DFT results

C₁₅H₂₀Cl₂N₂Ru (#2) was studied in r²SCAN+rVV10, where its hole mass (at 13° from [11−1]) equals 19 m_e and its hole mass (at 22° from the normal to the bc plane) equals 32 m_e.
CaPdCuGa₂ (100) (#119) (film thickness 4.2 Å) was studied in PBEsol, where its work function equals 3.84 eV.
Within HSE06, double perovskite Sr₂CaTeO₆ is found to have a computed least direct gap of 5.57 eV, a computed band gap with spin-orbit coupling of 5.47 eV, a density of 5.24 g/cm³ and an energy above competing phases of -32 meV/atom. Experiment gives Sr2CaTeO6 (P21/c) a band gap of 3.75 eV (monoclinic double perovskite, ceramic, UV-vis diffuse reflectance).
CuAu-type NaBi was studied in PBEsol + SOC, where its resistivity at 300 K (a) equals 16 μΩ cm and its resistivity at 300 K (c) equals 63 μΩ cm.
Within HSE06, a vacancy–boron defect pair (v_N–B_Si) in β-silicon nitride (remark: B_Si–v_N(-4) can rearrange into a lower defect; the host may rearrange around B_Si–v_N(-4); B_Si–v_N(-4) may not be converged) is found to have a metastable transition level above valence band (-3/-4) of 5.57 eV and a metastable transition level below conduction band (-3/-4) of 0.20 eV.
Sc₂Zr₃Al₃ (#6) was studied in r²SCAN, where its elastic constant (C11) equals 168 GPa, its elastic constant (C12) equals 48.0 GPa, its elastic constant (C13) equals 42.3 GPa, its elastic constant (C22) equals 163 GPa, its elastic constant (C23) equals 67.8 GPa and its elastic constant (C33) equals 158 GPa.
Within r²SCAN, Yb₂(C₂O₄)(HPO₃)₂·4H₂O (#2) is found to have an elastic constant (C11) of 118 GPa, an elastic constant (C12) of 30.5 GPa, an elastic constant (C13) of 28.9 GPa, an elastic constant (C22) of 128 GPa, an elastic constant (C23) of 31.5 GPa and an elastic constant (C33) of 81.1 GPa.
Within r²SCAN+rVV10, FrCuPuTe3 (Cmcm) is found to have an energy above hull of 0.0 meV/atom, a density of 7.12 g/cm³ and a formation energy with spin-orbit coupling of -1.011 eV/atom.
Within r²SCAN, La₄Rh₇Ga₆ (#229) is found to have a formation energy of -0.80 eV per atom.
Within r²SCAN + SOC, NiPt₃ (#65) is found to have a magnetic hardness parameter of 3.29, a bound on the energy product of 22 kJ/m³ and a spin magnetisation of 0.33 T.
Within r²SCAN, Zr₄AlSi (#97) is found to have a states at the Fermi level per eV per atom of its element (Zr 4d) of 0.87, a states at the Fermi level per eV per atom of its element (Al 3p) of 0.37 and a states at the Fermi level per eV per atom of its element (Si 3p) of 0.15.
AgCrF₆ (#2) was studied in r²SCAN+U, where its electron mass (at 6° from [10−1]) equals 2.8 m_e, its electron mass (at 22° from the normal to the ac plane) equals 8.2 m_e and its electron mass (along [1−11]) equals 24 m_e.